DFT results

AlBNP (P3m1), -1% uniaxial deformation along [11-20] | PBEsol | calculated bandgap energy: 1.00 eV
LaIrSi3 (I4mm), +2% biaxial strain parallel to (001) | PBEsol | intrinsic resistivity at 300 K: 28.1 micro-ohm cm
inverse perovskite Ba3SiO | r2SCAN+rVV10 | mass density: 4.99 g/cm^3 | E_hull (compound itself excluded from the hull): -32 meV atom⁻¹ | crystal binding energy relative to isolated atoms: 4.32 eV atom⁻¹
cubic Laves phase NaAu2 | SevenNet-0 (machine-learned potential) | volume per atom: 21.0 Å3/atom [experiment: volume 20.16 Å³/atom (diffraction)]
NaAuSe (Pnma) | r2SCAN+rVV10 | volume per atom: 23.9 Å3/atom
LuRh2Sn (I4/mmm) | PBEsol | mass density: 12.17 g/cm^3 | DOS at EF: 0.32 per eV per atom
LaZn (Pm-3m), under biaxial strain of -1.5% in the (110) plane, other dimensions fixed | PBEsol (remark: without LO-TO splitting) | highest optical phonon frequency at Γ: 134 1/cm
KCu4P2 (R-3m), wavelength: 633, thickness: 10 | r2SCAN+rVV10 | minimum plasma frequency over polarization directions: 0.18 eV | transparency bandwidth above the lowest plasmon energy: 0.07 eV | reflectivity R(λ = 633 nm): 33 % | localised surface plasmon Q factor (−ε1/ε2) for 633 nm light: 0.00 | color coordinate L*: 67 | colour coordinate a*: -3
Tc2AlSi2 (I4/mmm) | r2SCAN with the coupling to phonons | electronic heat capacity coefficient γel (r2SCAN functional): 15.68 mJ/(mol K²)
MnNi3Be2 (Cmmm) | r2SCAN | E_f: -0.29 eV atom⁻¹
V2SeS (P-6m2), transition: Néel | r2SCAN+rVV10 fit to orders | Weiss constant from a fit to ordered spin states: -1479 K
AgI (P63/mmc) | HSE06 | calculated min. direct gap: 2.11 eV [experiment: AgI (wurtzite, P63mc): band gap 2.8 eV (300 K)]
hcp Zn (P63/mmc), +3% biaxial strain in the (11-20) plane | PET-MAD-S 1.6 (machine-learned potential) (remark: doubtful: it relaxed to a cell whose proportions differ from the given one's by over 8%) | volume per atom: 15.9 Å3/atom [experiment: unstrained Zn (P63/mmc): volume 15.21 Å³/atom (diffraction)]
Eu3Sn (Pm-3m) | r2SCAN | mass density: 7.44 g/cm^3 | E_hull (compound itself excluded from the hull): 23 meV atom⁻¹ | crystal binding energy relative to isolated atoms: 2.98 eV atom⁻¹ | DOS at EF: 0.60 per eV per atom
ZrMnAs2 (I-42d) | r2SCAN | highest magnetic moment on any atom: 4.14 μB | volume magnetization μ0M: 0.00 T | E(lowest non-FM order) − E(FM): -74 meV per magnetic atom
EuNiIn2 (Cmcm) | r2SCAN | mass density: 8.27 g/cm^3 | E_hull (compound itself excluded from the hull): 30 meV atom⁻¹ | crystal binding energy relative to isolated atoms: 3.36 eV atom⁻¹ | DOS at EF: 0.71 per eV per atom
Zr5Al3B (P63/mcm), non-spin-polarized | r2SCAN | mass density: 5.34 g/cm^3 | crystal binding energy relative to isolated atoms: 5.56 eV atom⁻¹ | DOS at EF: 0.697 per eV per atom
Li3NbO4 (Cmcm) | r2SCAN+rVV10 | volume per atom: 9.1 Å3/atom [experiment: Li3NbO4 (C2/m): volume 9.39 Å³/atom (20 K, diffraction)]
NaSrFe2O6 (Fm-3m) | r2SCAN | total magnetic moment per atom: 0.78 μB/atom
B2 RhAl | PBEsol | volume per atom: 13.1 Å3/atom
CsAgTa2O6 (R3m) | r2SCAN | mass density: 8.68 g/cm^3 | crystal binding energy relative to isolated atoms: 6.05 eV atom⁻¹
ZrTi2Ta (C2/m) | r2SCAN | volume per atom: 18.9 Å3/atom
Na2BaZn (P4mm) | linear response in PBEsol | electron-phonon coupling constant: 0.22
CoO (R-3m) | r2SCAN+U | E_f: -0.92 eV atom⁻¹ [experiment: CoO (cubic, Fm-3m): formation enthalpy -237.9 kJ/mol (298.15 K)]
RaBa3N (Cmcm) | r2SCAN | E_f: -0.30 eV atom⁻¹
(110) TiPt surface (Cmcm) | PBE | workfunction: 3.61 eV
Sc2RhIn8 (P4/mmm) | r2SCAN | mass density: 7.59 g/cm^3 | E_hull (compound itself excluded from the hull): -1 meV atom⁻¹ | crystal binding energy relative to isolated atoms: 3.41 eV atom⁻¹ | DOS at EF: 0.35 per eV per atom
RbPd2As2 (I4/mmm) | r2SCAN | bulk elastic modulus: 32 GPa
PbCl2 (Fm-3m) | DD-r2SCANH with spin-orbit coupling | Eg^dir − Eg (DD-r2SCANH): 1.04 eV
AgInI2 (I4/mcm) | r2SCAN+rVV10 with independent particles and r2SCAN+rVV10's gap | IPA optical dielectric constant: 7.29 | polarization-dependent absorption edge shift: 0.05 eV
Ba2IrPt2 (Cmce), (010) surface | r2SCAN | workfunction: 2.29 eV
MgCuGe (P4/nmm), pair: Cu Ge | PET-MAD scaled to r2SCAN+rVV10, in a cluster expansion on structures that the potential relaxed and DFT didn't | antisite fraction at 1000 K (MLIP cluster expansion scaled to DFT): 0.0 % | energy of ordering from an MLFF-trained cluster expansion scaled to density functional theory: 197 meV atom⁻¹